1. zinc germanium diarsenide (ZnGeAs2) in Pbam: HSE06 with spin-orbit coupling HSE06 band gap including spin–orbit coupling 0.29 eV, E_inv (HSE06, negative for inverted bands) 0.29 eV
2. half-Heusler LaPdBi, H(i) center: r2SCAN+rVV10 with HSE06 band edges (remark: further charges may be stable) (+1/-1) level relative to the valence band maximum 0.08 eV, (+1/-1) level's depth below the conduction band minimum 0.40 eV
3. A15 Ta3Sn, Pb(Ta) center, 1 out of 24: HSE06 (remark: doubtful: it includes the strain energy of another functional's geometry) ΔE_sub 1.49 eV
4. Li3VO4 in P2/c, -3% uniaxial strain along [010]: HSE06 longest V bond length in the first coordination shell 1.856 Å, mean lateral strain ε_lat 0.531 %
5. MgCdGe2As4 in I-4, 300 K: r2SCAN+rVV10 cubic anharmonic force as a percentage of the harmonic force at classical thermal displacements 18, percentage of the inverse lifetime of heat-carrying phonons due to four-phonon collisions 12, coherences' conductivity κ_C as a percentage of total lattice thermal conductivity 1
6. Li3Y3ZrSe8 in R-3m: r2SCAN effective mass of electrons 0.70 mₑ
7. Cs2Y2NpS6 in C2/m: r2SCAN+rVV10 net magnetic moment μ 0.00 Bohr magnetons per atom
8. Cs3Ir2H9 in P63/mmc: r2SCAN shifted to the HSE06 gap static index of refraction (electronic only) 1.81, high-frequency dielectric constant 3.27, index of refraction at 589 nm 1.86, long-wavelength birefringence 0.142, double refraction for 589 nm light 0.160, Abbe coefficient 23
9. BeGeN2 in P-4m2: r2SCAN+rVV10 B_0 218 GPa
10. Zr5Rh6Zn in Immm: r2SCAN electron occupation of the 4d subshell per zirconium atom 2.9, E_F-referenced center of mass of the occupied Zr 4d partial DOS -3.18 eV, electron occupation of the 4d subshell per rhodium atom 8.4, E_F-referenced center of mass of the occupied Rh 4d partial DOS -3.20 eV, electron occupation of the 3d subshell per zinc atom 10, E_F-referenced center of mass of the occupied Zn 3d partial DOS -7.35 eV
11. C24H20N2O10 in P1: r2SCAN r2SCAN E_g w/o SOC 2.37 eV
12. Cu2CdSiS4(103) surface in I-42m, terminated by Cu over S and, on the other side, terminated by S over Si: r2SCAN average surface formation energy 0.57 J/m², tensile surface stress averaged over both faces and all in-plane directions 0.2 N/m
13. PbZr(PO4)2 in C2/m: r2SCAN shifted to the HSE06 gap real part of the refractive index for E ∥ b at 589 nm 1.78, refractive index n at 23° from [100] (λ = 589 nm) 1.82, n (λ = 589 nm, E at 25° to c) 1.85
14. Fe3Pt8 in C2/m: PBEsol near-Fermi-level density of states (DOS, window half-width ≈ 0.4 eV) 0.998 states/eV per atom, spin polarization P close to the Fermi level -12.03 %, arithmetic mean of the Voigt and Reuss shear moduli 91.55 GPa, VRH Young's modulus 244.9 GPa, largest local spin magnetic moment μ_spin 3.164 Bohr magnetons, polycrystalline Poisson's ratio ν (Hill average) 0.338
15. HgIn4Te2Se in P2/m: G0W0 from r2SCAN Fermi-level band narrowing in r2SCAN-based single-shot GW -1 %, width of the occupied bands in r²SCAN-based single-shot GW 8.32 eV, Fermi-level renormalisation factor Z from single-shot GW on r²SCAN 0.74
16. Sc6GeAs2Se3 in C2/m: r2SCAN Bader volume averaged over Sc sites 11.3 Å^3, Bader volume averaged over Ge sites 30.1 Å^3, Bader volume averaged over As sites 29.9 Å^3, Bader volume averaged over Se sites 29.9 Å^3
17. Ba2RuAlO6 in Fm-3m: rSCAN (remark: not the ground state; doubtful: it includes the strain energy of another functional's geometry) formation energy per atom -2.58 eV atom⁻¹
18. NaBaTa2O5N in P4mm: r2SCAN ρ_calc 7.78 g/cm³, E_hull (compound itself excluded from the hull) 46 meV per atom, E_coh per atom 6.53 eV atom⁻¹
19. zinc-blende SiGe in F-43m, P(Si)-P(Si) associate, modeled as an ordered alloy: HSE06 (remark: P_Si–P_Si can rearrange into a lower defect; P_Si(+1) can rearrange into a lower defect) pairing energy for n-type limit, E_F = E_c (energy released on pairing) -0.11 eV, pairing energy for neutral pair from neutral constituents (energy released on pairing) -0.11 eV
20. Zr2HfS2Se4 in P3m1, -1.5% biaxial strain in the (0001) plane: PBEsol0 calculated min. direct gap 2.275 eV, median photon energy of the optical transitions 5.255 eV
21. PbSrSTe in R3m: PET-MAD-S 1.6+D3(BJ) (machine-learned potential) lowest optical phonon frequency at Γ (imaginary shown as negative) 53.77 cm^-1
22. Mg2AgGa in P4/mmm: r2SCAN optical dielectric constant (real part, 633 nm) -26, dielectric loss factor ε″ at 633 nm wavelength 9.9
23. YbMn2Ge2 in I4/mmm: r2SCAN V/N 18.2 Å^3/atom; vs experiment: volume = 17.89 Å³/atom (diffraction)
24. YBiTe3 in R-3m, temperature: 600, bands: hse06, carriers: holes, doping: 19: r2SCAN's bands fitted to HSE06's (without spin-orbit coupling) HSE06 band gap of the band structure used 1.02 eV